1. VSn3S7Se in P3m1: HSE12s magnetic moment per atom 0.08 μ_B/atom
2. Fe2RhPt3 in Cmmm: r2SCAN magnetic moment per atom 1.42 μ_B/atom
3. CuFeTeO6 in P42nm: r²SCAN+U magnetic moment per atom 0.33 μ_B/atom
4. scandium molybdenum nitride Sc3MoN4 in P2/c: r2SCAN magnetic moment per atom 0.00 μ_B/atom
5. scandium cobalt indium silicide Sc2Co5InSi2 in P4/mbm: r2SCAN magnetic moment per atom 0.00 μ_B/atom
6. K2NiF5 in P4/mmm: r²SCAN+U magnetic moment per atom 0.00 μ_B/atom
7. niobium manganese germanide Nb9Mn2Ge8 in Pnma: r2SCAN magnetic moment per atom 0.00 μ_B/atom
8. intermetallic ScTi4Mg5 in P4/mmm: MS0 magnetic moment per atom 0.49 μ_B/atom
9. monoclinic GdAl3(BO3)4 in C2: r2SCAN magnetic moment per atom 0.35 μ_B/atom
10. intermetallic NbCo4Ru5 in P4/mmm: PBEsol magnetic moment per atom 0.30 μ_B/atom
11. Zr3CoGa in C2/m: r2SCAN magnetic moment per atom 0.00 μ_B/atom
12. tin vanadium selenide SnV4Se8 in F-43m: r2SCAN magnetic moment per atom 0.60 μ_B/atom
13. Nb2IrAl3, (10-10) film, about 9 Å thick (on the ordered crystal's own axes), with Co for the outermost Al: r2SCAN (remark: doubtful: the cell isn't fully relaxed) magnetic moment per atom 0.13 μ_B/atom
14. YFe3Co2 in P6/mmm: r2SCAN magnetic moment per atom 1.80 μ_B/atom
15. bismuth cobalt oxide Bi12CoO20 in I23: r²SCAN+U magnetic moment per atom 0.15 μ_B/atom
16. intermetallic MnNi5Pd2 in I4/mmm: PBEsol magnetic moment per atom 0.77 μ_B/atom
17. lanthanum cobalt carbide La4Co3C5 in C2/m: r2SCAN magnetic moment per atom 0.00 μ_B/atom
18. intermetallic TaNbIr8 in Amm2: r2SCAN magnetic moment per atom 0.00 μ_B/atom
19. intermetallic Eu4Zn7CuGa8 in I-42m: PBEsol (remark: not the ground state) magnetic moment per atom 1.38 μ_B/atom
20. intermetallic ZrMnSn in P63/mmc: r2SCAN magnetic moment per atom 1.14 μ_B/atom
21. intermetallic CoPtAgCu in Pmm2, with the lattice vectors of CoNiAgCu: PBEsol magnetic moment per atom 0.38 μ_B/atom
22. intermetallic Zr2RhAl3 in P63/mmc: r2SCAN magnetic moment per atom 0.35 μ_B/atom
23. strontium gadolinium gold telluride SrGdAuTe3 in Cmcm: r²SCAN+rVV10 magnetic moment per atom 0.00 μ_B/atom
24. CuFeSb in P4/nmm: optB86b-vdW magnetic moment per atom 0.77 μ_B/atom [experiment: saturation moment per atom 0.5667 μB (polycrystal, 2 K, SQUID magnetometry)]
25. hafnium titanium oxide HfTi2O in Cmmm: r2SCAN magnetic moment per atom 0.00 μ_B/atom
26. intermetallic CoCu3Al6 in P-3m1: r2SCAN magnetic moment per atom 0.00 μ_B/atom
27. Ti18Al5Ge7N9 in Cm: r2SCAN magnetic moment per atom 0.00 μ_B/atom
28. Ca6Sb3O2 in I4/mmm: r²SCAN+rVV10 magnetic moment per atom 0.00 μ_B/atom
29. Sr2Ni(SeO3)3 in P-1: r²SCAN+U magnetic moment per atom 0.00 μ_B/atom
30. O'3-NaNiO2 in C2/m: PBE+U (remark: in its own antiferromagnetic order) magnetic moment per atom 0.00 μ_B/atom
31. CaAs2Se4 in R-3m: r2SCAN magnetic moment per atom 0.00 μ_B/atom
32. MnTi4N5 in I4/mmm: r2SCAN magnetic moment per atom 0.00 μ_B/atom